Q: What does r2SCAN meta-GGA give for the (001) facet of Y3IrO (space group Cmcm, orthorhombic)?
A: The WF is 2.85 eV.

Task: estimate the r²SCAN+rVV10 result for Sn2SCl2 (space group P2_1/m, monoclinic).
Answer: calculated smallest same-k valence-to-conduction gap with SOC 1.88 eV

Q: What does r2SCAN meta-GGA give for β-osmium tetraphosphide?
A: The F_vib(50 K) is 61 meV/atom, the F_vib(100 K) is 60 meV/atom, the F_vib(200 K) is 52 meV/atom, the F_vib(298 K) is 36 meV/atom, the F_vib(600 K) is -49 meV/atom and the F_vib(1000 K) is -219 meV/atom.

Task: estimate the r2SCAN meta-GGA result for calcium metaborate(I) (calculated at 300 K).
Answer: isochoric heat capacity per unit volume 2.24 MJ/(m³ K)

Q: What does r2SCAN meta-GGA give for Sc2ZnGa9 (space group P4/mmm)?
A: The mean atomic volume is 16.9 Å³ per atom.

Task: estimate the PET-MAD-S 1.6 (machine-learned potential) result for SbGa3P4 (space group P3m1, trigonal).
Answer: mean atomic volume 22.6 Å³ per atom

Q: What does r2SCAN meta-GGA give for MnAs2 (space group C2/m, monoclinic)?
A: The NN Mn–As separation is 2.54 Å.

Q: What does HSE06 hybrid DFT give for ordered Mg0.25Hg0.75S (space group P3m1, trigonal) (sheared by +6.75% between the [1-100] and [0001] axes) (remark: without LO-TO splitting)?
A: The maximum zone-center phonon frequency (no LO-TO splitting) is 347 1/cm.

Experiment gives Sr2TiO4 (I4/mmm) a thermal conductivity of 2.9 W/(m K) (film, 200 nm, along c, 295 K, time-domain thermoreflectance).
Q: What does r2SCAN meta-GGA give for Ruddlesden-Popper distrontium titanate (space group I4/mmm, tetragonal) (calculated at 300 K)?
A: The lattice thermal conductivity κL is 6.0 W/m·K, the κ_lat without phonon-isotope scattering is 6.1 W/m·K, the κL at 100 nm grain size is 4.6 W/m·K, the thermal diffusivity α (lattice only) is 2.4 mm²/s, the isochoric heat capacity per unit volume is 2.50 MJ/(m³ K) and the mode-heat-capacity-weighted average anharmonic linewidth as a percentage of frequency is 3.6.

Task: estimate the r2SCAN meta-GGA result for Sc4Co3 (space group R-3m).
Answer: average Bader volume per Sc atom 12.3 Å^3 and average Bader volume per Co atom 23.7 Å^3

Q: What does r2SCAN meta-GGA give for Cs2Ag2PtTe3 (space group P2_1/m, monoclinic)?
A: The mean atomic volume is 33.1 Å³ per atom.

Q: What does r2SCAN meta-GGA give for Y4GaN3 (space group P6_3/mmc, hexagonal)?
A: The bulk modulus B is 123 GPa.

Task: estimate the PET-OMat-S (machine-learned potential) result for BaCrSe3 (space group Pm-3m, cubic) (constrained to the BaMoSe3 lattice).
Answer: Voigt–Reuss–Hill shear modulus 8.34 GPa, E_Hill 23.52 GPa, elastic constant C11 54.80 GPa, elastic constant C12 38.32 GPa, elastic constant C44 8.40 GPa and Poisson's ratio (Voigt–Reuss–Hill average) 0.410

Experiment gives MoB2 (R-3m) a bulk modulus of 314 GPa (powder, synchrotron XRD in diamond anvil cell to 24.1 GPa).
Q: What does r2SCAN meta-GGA give for MoB2 (space group P63/mmc)?
A: The bulk modulus B is 312 GPa.

Task: estimate the r²SCAN+rVV10 result for CeYO2I2 (space group P4mm).
Answer: NN Y–O separation 2.26 Å, NN Ce–O separation 2.34 Å, NN Y–I separation 3.40 Å and NN Ce–I separation 3.41 Å

Task: estimate the r2SCAN meta-GGA result for BaCuAuP (space group P4/nmm, tetragonal) (remark: metallic, and in good metals electrons carry most of the heat).
Answer: Pugh's ratio B/G 2.56, P-wave velocity VP 3.51 km s⁻¹, speed of sound (transverse waves) 1.78 km s⁻¹, vm 1.99 km s⁻¹, θD 211 K and κL,min 0.50 W/m·K